DFT results

compound; symmetry; system; observed; method; remark; result
BeAlB; F-43m, cubic; -; -; r2SCAN; -; "σ_abs/V for a small spherical nanoparticle in water at λ = 400–700 nm 0.82 μm²/μm³; σ_abs/V for a small spherical nanoparticle in water at λ = 700–1350 nm 0.02 μm²/μm³"
tetragonal CuGaTe2(103)/tetragonal AgAlSe2(103); -; -; -; HSE06; not checked against measurements; "band offset VBM(CuGaTe2) − VBM(AgAlSe2) 1.22 eV; band offset CBM(CuGaTe2) − CBM(AgAlSe2) 0.12 eV"
TiV5Pd2; P-4m2, tetragonal; -; -; r2SCAN; -; "d ln M/d ln V 5.86; bulk modulus B 165 GPa"
Y2FeCuC; P4/mmm, tetragonal; -; -; r2SCAN; -; incompressibility 99 GPa
Ba3BPS7; Pnma; -; -; r2SCAN+rVV10; -; "ΔE_hull 0.0 meV per atom; E_coh 4.77 eV atom⁻¹; ρ_calc 3.67 g/cm³"
BaSrAg2Te2F2; P4mm; Li on Sr's site, in the growth that favours it most; -; r2SCAN with HSE06 band edges; -; "formation energy E_f of the defect with charge 0 for a Fermi level at the top of the valence band 1.58 eV; formation energy E_f of the defect with charge -1 for a Fermi level at the top of the valence band 1.64 eV"
Ca2HfTaAs4; P2/m; -; -; r2SCAN; -; "mean Bader charge on calcium atoms 1.39 e; mean Bader charge on hafnium atoms 1.84 e; mean Bader charge on tantalum atoms 1.56 e; mean Bader charge on arsenic atoms -1.55 e"
Sc2V2C3; C2/m, monoclinic; -; -; r2SCAN; metallic, and in good metals electrons carry most of the heat; "bulk-to-shear modulus ratio 1.33; vl 8.81 km s⁻¹; transverse elastic wave velocity vt 5.40 km s⁻¹; average speed of sound 5.96 km s⁻¹; Debye temperature TD 769 K; κL,min 2.1 W/mK"
NbCuCo4; F-43m, cubic; -; -; PBEsol; -; net magnetic moment μ 0.5 μ_B/atom
NaCaP; F-43m, cubic; -; -; LDA; without LO-TO splitting; highest Γ-point phonon frequency 246 cm-1
Nb4Ni; Fmmm, orthorhombic; -; -; r2SCAN; -; incompressibility 182 GPa
Ag2Cu2TiS4; I-42m, tetragonal; -; -; r2SCAN; -; "rms thermal displacement of Ag atoms parallel to c at 298 K 0.110 Å; rms displacement of Ag perpendicular to c at 298 K 0.187 Å; rms thermal displacement of Cu atoms parallel to c at 298 K 0.154 Å; rms displacement of Cu perpendicular to c at 298 K 0.116 Å; rms thermal displacement of Ti atoms parallel to c at 298 K 0.091 Å; rms displacement of Ti perpendicular to c at 298 K 0.081 Å"
Li3Mg2OsO6; C2/m; -; -; r2SCAN; -; "electron DOS mass mde 7.5 mₑ; NC (300 K) 5.2e+20 per cm³; separation between the lowest conduction band and the next one of the same spin 0.04 eV; hole effective mass mh* 3.4 mₑ; density-of-states mass md* for holes 3.6 mₑ; 300 K effective density of valence-band states NV 1.7e+20 per cm³"
KAlSnSb2; P3m1; -; -; HSE06; -; calculated E_gap 1.1 eV
hcp zinc metal; -; -; shear modulus 39.4 GPa (polycrystal, 298 K), Young's modulus 104.5 GPa (298 K, commercially pure), Poisson's ratio 0.25 (polycrystal, 295 K), C11 161 GPa (hcp, single crystal, 298 K), C12 34.2 GPa (hcp); revPBE; -; "shear modulus (isotropic average) 32.9 GPa; effective isotropic Young modulus Y 83.5 GPa; isotropic Poisson ratio ν 0.268; c11 144 GPa; c12 41.9 GPa"
YSnF7; P21, monoclinic; -; -; r2SCAN; -; "principal component of the electric field gradient at the yttrium site 4.85 ×10²¹ V/m²; Y quadrupolar asymmetry parameter ηQ 0.66; principal component of the electric field gradient at the tin site -2.44 ×10²¹ V/m²; Sn quadrupolar asymmetry parameter ηQ 0.81"
amorphous Al90Si10 oxynitride with 27% N; -; -; -; r2SCAN+rVV10; a learned potential made the glass; "average BEC of Al 2.72 e; average BEC of N -2.21 e; average BEC of O -1.94 e; average BEC of Si 3.11 e"
ZnAl4Sb4S; R3m, rhombohedral; -; -; PBEsol; without LO-TO splitting; highest Γ-point phonon frequency 429 cm-1
4H-carborundum; P63mc, hexagonal; Cr(C), 2a (0, 0, 0.19); -; r2SCAN with HSE06 band edges; further charges may be stable; 300 K emission peak width (FWHM) for capture of a VBM hole by the 0 charge state 0.46 eV
Rb2NaRhBr6; P-3m1; -; -; LDA; -; static εr 7
KNa3Au2As2; Pm, monoclinic; -; -; r2SCAN shifted to the HSE06 gap; -; "refractive index extrapolated to infinite wavelength 3.17; high-frequency dielectric constant ε∞ 10.1; refractive index n (λ = 589 nm) 2.98; long-wavelength Δn 1.194; optical birefringence at 589 nm 2.034; photon energy at which the direct absorption coefficient reaches 1 μm⁻¹ 1.33 eV"
MgAg2Au3; Cmmm, orthorhombic; -; -; r2SCAN; -; "shear elastic modulus 28.5 GPa; Young's modulus 79.1 GPa; ν 0.39; ρ_calc 13.3 g/cm³; bulk modulus B 116 GPa; universal anisotropy index (5G_V/GR + KV/KR − 6) 1.4"
Ba2Pt2Al; R-3m, rhombohedral; -; -; r2SCAN+rVV10; elastically unstable; "elastic constant C11 77.2 GPa; elastic constant C12 29.3 GPa; elastic constant C13 4.8 GPa; elastic constant C33 30.1 GPa; elastic constant C44 -1.6 GPa; elastic constant C14 0.7 GPa"
ScCo on GaN(000-1); -; -; -; r2SCAN; -; interfacial energy per unit area (γ_int) 0.76 J m-2